First-principles data

Formula, Symmetry, System, expt., Method, Remark, Result
NbGeSb, No. 129, -, -, DFT (r2SCAN), -, mean Bader charge (Nb) 0.97 e; mean Bader charge (Ge) -0.44 e; mean Bader charge (Sb) -0.53 e
PbPu(BO3)2, No. 148, -, -, DFT (r2SCAN), -, calculated least direct gap 1.31 eV; calculated band gap with spin-orbit coupling 1.28 eV
BaMg2V2O8, No. 142, -, volume = 12.55 Å³/atom (diffraction), DFT (r2SCAN), -, volume 12.5 Å³/atom
La4IrPtI2, No. 10, -, -, r2SCAN+rVV10, -, plasma frequency 2.48 eV; rms Fermi velocity 3.55 ×10⁵ m/s; resistivity times mean free path 29.8 ×10⁻¹⁶ Ω m²; lowest plasma frequency 1.20 eV; highest plasma frequency 3.12 eV; resistivity times mean free path along best axis 18.8 ×10⁻¹⁶ Ω m²
Rb2AgPS4, No. 2, -, -, DFT (r2SCAN), -, bulk modulus 19 GPa
Hf8C4N, No. 166, -, -, DFT (r2SCAN), -, absorption of a small sphere in water (400 to 700 nm) 18 μm²/μm³; absorption of a small sphere in water (700 to 1350 nm) 7.5 μm²/μm³
AlGa3Sn4S4, Pm, at 4.5 GPa, -, r2SCAN+rVV10, "doubtful: the cells may differ in a second way, such as a distortion that only some of them made, so their differences needn't come from the stated change", volume 21.9 Å³/atom
C20H14CuO10, No. 2, -, -, r2SCAN+rVV10, -, field gradient Vzz (Cu) -18.1 ×10²¹ V/m²; field gradient's asymmetry (Cu) 0.22; quadrupole coupling size (Cu) 96.3 MHz; highest NQR line (Cu) 48.5 MHz
antifluorite Mg2Sn, Fm-3m, -, "density = 3.6 g/cm³ (300 K), formation enthalpy = -80.6 kJ/mol", DFT (r2SCAN), -, energy above hull 0.0 meV/atom; cohesive energy 2.49 eV/atom; density 3.60 g/cm³; formation energy with spin-orbit coupling -0.262 eV/atom
β-zinc pyrophosphate, -, -, -, DFT (r2SCAN), has imaginary modes, most imaginary phonon frequency -59 cm-1; highest phonon frequency 1223 cm-1; highest longitudinal phonon frequency at gamma 1220 cm-1
Al6Am4PoO12, No. 217, -, -, DFT (r2SCAN), -, mean Bader charge (Al) 2.57 e; mean Bader charge (Am) 1.53 e; mean Bader charge (Po) -1.31 e; mean Bader charge (O) -1.68 e
RbK2ZnH5, No. 140, -, -, DFT (r2SCAN), -, calculated band gap 3.88 eV
Na3AlTe3, No. 14, -, -, r2SCAN+rVV10, -, density 3.72 g/cm³; energy above competing phases -20 meV/atom; cohesive energy 3.05 eV/atom
hexagonal manganese arsenide, -, -, "saturation moment per atom = 1.7 μB (hexagonal NiAs-type, single crystal, 0 K, magnetization)", DFT (r2SCAN), -, net magnetic moment 1.82 μB/atom
CdZrF6, Fm-3m, -, -, DFT (r2SCAN), -, bulk over shear modulus 3.18; longitudinal sound speed 5.52 km/s; transverse sound speed 2.60 km/s; mean sound speed 2.92 km/s; Debye temperature 326 K; minimum lattice thermal conductivity 0.84 W/(m K)
beta-zirconium diiodide, -, electron carriers, -, r2SCAN with spin–orbit coupling, "The undoped crystal's own electrons and holes change the coefficient by 10 μV/K or more up to 10¹⁸ per cm³ at 300 K, up to 10²⁰ at 600 K and up to 10²⁰ at 900 K, and the second set's often at heavier doping and lower temperature too. Those values hang on the gap, and on giving electrons and holes the same relaxation time. r2SCAN usually makes a gap too narrow. HSE06 gives these bands a gap of 0.65 eV", Seebeck coefficient at 600 K (doping 1e+18 per cm³) -35 μV/K; Seebeck coefficient at 600 K (doping 1e+19 per cm³) -136 μV/K; Seebeck coefficient at 600 K (doping 1e+20 per cm³) -300 μV/K; Seebeck coefficient at 600 K (doping 1e+21 per cm³) -130 μV/K
Sc2TeS2, No. 71, (103) facet, -, r2SCAN+rVV10, -, surface energy 0.63 J/m2
FeCoRh4, P4/mmm, -, -, DFT (r2SCAN), -, "electrons per atom (filled shells, Fe 3d) 6.5; band centre from the Fermi level (filled shells, Fe 3d) -3.65 eV; electrons per atom (filled shells, Co 3d) 7.6; band centre from the Fermi level (filled shells, Co 3d) -2.98 eV; electrons per atom (filled shells, Rh 4d) 8.3; band centre from the Fermi level (filled shells, Rh 4d) -2.91 eV"
CuPbF6, No. 2, "neutral antisite lead on the copper sublattice, 32-atom supercell", -, LDA+U, doubtful, calculated widest gap near the Fermi level 0.485 eV
PbYInBr6, No. 163, -, -, r2SCAN shifted to the HSE06 gap with spin–orbit coupling, -, refractive index at long wavelengths 2.07; electronic permittivity 4.27; refractive index at 589 nm 2.18; birefringence at long wavelengths 0.051; birefringence at 589 nm 0.059; Abbe number 11
CuPt2S4, P2/m, "Pt vacancy, site 1h at 0.5 0.5 0.5", -, hybrid DFT (HSE06), further charges may be stable, transition level above valence band (0/-1) 0.19 eV; transition level below conduction band (0/-1) 0.71 eV; transition level above valence band (-1/-2) 0.58 eV; transition level below conduction band (-1/-2) 0.33 eV
CoNi5, No. 38, -, -, DFT (r2SCAN), -, log moment slope with log volume 0.59; hydrostatic bulk modulus 222 GPa
Pb2Cd2S3Se, No. 166, shear strain of +1.2% between the [1-100] and [0001] directions, -, DFT (PBEsol), -, energy relative to the unstrained cell 0.379 meV/atom; shear stress 0.437 GPa
Sr2Ca2BiSbO, No. 107, -, -, r2SCAN+rVV10, -, shear modulus 34.6 GPa; Young's modulus 84.0 GPa; Poisson ratio 0.21; density 5.13 g/cm³; hydrostatic bulk modulus 48.7 GPa; universal anisotropy index 0.28
YbPdPb, No. 189, "(11-21) facet, outermost layer Pd, subsurface Pb", -, DFT (r2SCAN), -, work function 3.99 eV
InSn5, No. 65, -, -, DFT (r2SCAN), -, mean Bader basin volume (In) 25.2 Å³; mean Bader basin volume (Sn) 27.5 Å³
Ca2GeP2, No. 36, -, -, DFT (r2SCAN), -, largest Pockels coefficient 3.36 pm/V; largest n3r 114 pm/V; largest n3r over the permittivity along the field 6.07 pm/V
Zr4Ni7Ge6, No. 229, -, -, DFT (r2SCAN), -, volume 14.5 Å³/atom
B3 aluminum antimonide (110) on monoclinic arsenic telluride (201), -, -, -, r2SCAN+rVV10, -, work of separation 0.317 J/m²; shortest distance across 2.71 Å; interface dipole 0.348 eV
RbSbBrF3, No. 2, electron carriers, -, r2SCAN with spin–orbit coupling, -, "highest power factor over relaxation time (with a coefficient of at least 100 microvolt per K, 300 K) 4.5 ×10¹⁰ W/(m K² s)"
FeCoAl12, No. 38, -, -, DFT (r2SCAN), -, absorption of a small sphere in water (400 to 700 nm) 7.6 μm²/μm³; absorption of a small sphere in water (700 to 1350 nm) 2.6 μm²/μm³
potassium hexafluoroarsenate, No. 148, electron carriers, -, HSE06 with spin–orbit coupling, -, Seebeck coefficient at 600 K (doping 1e+18 per cm³) -560 μV/K; Seebeck coefficient at 600 K (doping 1e+19 per cm³) -362 μV/K; Seebeck coefficient at 600 K (doping 1e+20 per cm³) -177 μV/K; Seebeck coefficient at 600 K (doping 1e+21 per cm³) -51 μV/K